Simulation summary

RbHgF3 (space group P63/mmc, no. 194) was studied in r2SCAN+rVV10, where its density equals 6.03 g/cm³, its energy above competing phases equals 117 meV/atom and its cohesive energy equals 2.94 eV/atom. Within PBE+D4, a (11-20) film of CaAlSi (thickness ≈ 10 Å, indices referred to the ordered cell, Cd substituted for the outermost Ca) is found to have a density of states within about 0.2 eV of the Fermi level of 0.464 states/eV per atom. PbBrF (space group P-6m2, no. 187) was studied in HSE06 hybrid DFT, where its calculated least direct gap equals 3.64 eV. AlTeI (space group Pnnm, no. 58) was studied in r2SCAN+rVV10, where its density-of-states mass of the electrons equals 1.59 mₑ, its electron mass in the lightest direction equals 0.14 mₑ, its electron mass in the heaviest direction equals 22.26 mₑ, its electrons' distance to the next band at their edge equals 0.01 eV, its density-of-states mass of the holes equals 1.58 mₑ and its hole mass in the lightest direction equals 0.39 mₑ. ScAl2Si (space group P4/nmm, no. 129) was studied in DFT (PBE), where its bulk modulus equals 87 GPa. Within r2SCAN+rVV10, HgCdAsBr (space group Pmma, no. 51) is found to have a density-of-states mass of the electrons of 0.19 mₑ, an electron mass in the lightest direction of 0.13 mₑ, an electron mass in the heaviest direction of 0.29 mₑ, an electrons' distance to the next band at their edge of 0.97 eV, a density-of-states mass of the holes of 2.30 mₑ and a hole mass in the lightest direction of 0.19 mₑ. Ba4ThSb2Se3 (space group R3m, no. 160) was studied in r2SCAN+rVV10, where its calculated band gap equals 0.68 eV. Within r2SCAN meta-GGA, GdHO (space group F-43m, no. 216) is found to have a volume of 12.9 Å³/atom. NaCu2VSe4 (space group P-42m, no. 111) was studied in r2SCAN meta-GGA, where its volume equals 27.5 Å³/atom. KH2PO3S (space group Cm) (+3% biaxial strain in the (100) plane, other dimensions held) was studied in rSCAN, where its calculated band gap equals 5.06 eV. Within r2SCAN meta-GGA, Th4(B12O20)(PO4)4 (space group P-1, no. 2) is found to have a volume of 13.9 Å³/atom. Within G0W0 from r2SCAN, ordered Cd0.5Zn0.5SiO3 (space group C2/c, no. 15) is found to have a calculated excess of the least direct gap over the band gap by G0W0, before the exciton of 0.00 eV. Within DFT (PBE), V2CrC3 (space group P63/mmc, no. 194) is found to have a bulk modulus of 313 GPa. Within vdW-DF-cx, ZnPtF6 (space group R-3, no. 148) is found to have a calculated smallest direct gap of 2.121 eV. NaLiAuIn (space group F-43m, no. 216) was studied in r2SCAN meta-GGA, where its volume equals 19.2 Å³/atom. Within r2SCAN meta-GGA, Y2Co7 (space group R-3m, no. 166) is found to have a density of 7.57 g/cm³, an energy above competing phases of 35 meV/atom and a cohesive energy of 4.68 eV/atom. Na3BO3 (space group P63/m, no. 176) was studied in DFT (PBE), where its shear modulus equals 24.1 GPa and its Young's modulus equals 61 GPa. Within optB88-vdW, Ruddlesden-Popper Ba2SnO4 (space group I4/mmm, no. 139) (-0.8% axial strain in the [001] direction) (remark: doubtful) is found to have a hole mass (harmonic mean over directions) of 1.397 m_e. Experiment gives SnO2 (P42/mnm) at ambient pressure a volume of 11.91 Å³/atom (diffraction). Within rigid-ion Morse (force field), rutile SnO2 (space group P42/mnm, no. 136) (under an applied pressure of 3 GPa) is found to have a volume of 11.8 Å³/atom. Measurements on Mg (P63/mmc) find a bulk modulus of 36.9 GPa (extrapolated to 0 K). Within MEAM (force field), hcp Mg (space group P63/mmc, no. 194) is found to have a bulk modulus of 37 GPa. Experiment gives In (I4/mmm) a volume of 26.02 Å³/atom (diffraction). In (space group P63/mmc, no. 194) was studied in PET-OMat-S (machine-learned potential), where its volume equals 27.6 Å³/atom. Within r2SCAN meta-GGA, Si2N (space group P42/mnm, no. 136) is found to have a density of states within about 0.2 eV of the Fermi level of 0.255 states/eV per atom. Within r2SCAN meta-GGA, Sr3Cd2Zn4Ga6 (space group I4/mmm, no. 139) is found to have a density of 6.09 g/cm³, a cohesive energy of 2.44 eV/atom and a states at Fermi level of 0.319 per eV per atom. Within DFT (PBEsol), LiAg (space group P-6m2) (on the lattice of LiPt) is found to have a resistivity times mean free path, ρλ (in the basal plane) of 7.656 10⁻¹⁶ Ω m² and a resistivity times mean free path, ρλ (along c) of 9.860 10⁻¹⁶ Ω m². ordered CuTe0.5S1.5 (space group Cc, no. 9) was studied in DFT (PBE), where its density equals 4.69 g/cm³, its energy above competing phases equals 54 meV/atom and its cohesive energy equals 3.19 eV/atom. Measurements on NaCl (Fm-3m) find a highest zone-centre phonon of 164 cm⁻¹ (film, far-infrared transmission). Within SevenNet-0+D3(BJ) (machine-learned potential), rock-salt NaCl (space group Fm-3m) (+1.5% biaxial strain in the (001) plane) (remark: without LO-TO splitting) is found to have a top optical phonon of 182 cm-1. GaBPSb (space group P3m1, no. 156) ((0001) biaxial strain, ε = +1%) was studied in DFT (PBEsol), where its lattice constant a equals 3.779 Å, its lattice constant c equals 6.254 Å, its density equals 5.008 g/cm³, its mean distance to the nearest neighbour equals 2.158 Å, its shortest distance from Ga to its first shell of neighbours equals 2.344 Å and its longest distance from Ga to its first shell of neighbours equals 2.344 Å. Within DFT (PBEsol), RuCu (space group P-6m2) is found to have a density of states within about 0.2 eV of the Fermi level of 1.208 states/eV per atom, a mean Fermi velocity of 3.630 10⁵ m/s, a Drude plasma energy (mean over directions) of 7.311 eV, a Drude plasma energy (in the basal plane) of 7.920 eV, a Drude plasma energy (along c) of 5.906 eV and a resistivity times mean free path, ρλ (mean over directions) of 4.597 10⁻¹⁶ Ω m². Within r2SCAN+rVV10, ordered SrMg0.5Zn0.5F4 (space group Cm, no. 8) is found to have a net moment of 0.00 μB/atom. Measurements on unstrained WSe2 (P63/mmc) find a static permittivity of 9 (along c). Within PBE+D3(BJ), 2H-WSe2 ((0001) biaxial strain, ε = -1.2%) is found to have a static permittivity of 13.3. Measurements on unstrained SiC (6H hexagonal, P63mc) find a = 3.081, c = 15.127 Å (300 K, synchrotron powder XRD). Measurements on unstrained SiC (6H, P63mc) find a density of 3.22 g/cm³ (ceramic, hot pressed, 92% 6H with minor other polytypes, minimal porosity). Within DFT (PBEsol), 6H-SiC ((11-20) biaxial strain, ε = +1.6%) is found to have a lattice constant a of 3.114 Å, a lattice constant c of 15.36 Å, a density of 3.131 g/cm³, a mean distance to the nearest neighbour of 1.896 Å, a shortest distance from Si to its first shell of neighbours of 1.896 Å and a longest distance from Si to its first shell of neighbours of 1.921 Å. As measured, SrCaSiO4 (Pna21) has a volume of 13.21 Å³/atom (diffraction). SrCaSiO4 (space group P21/c) was studied in HSE06 hybrid DFT, where its volume equals 13.1 Å³/atom.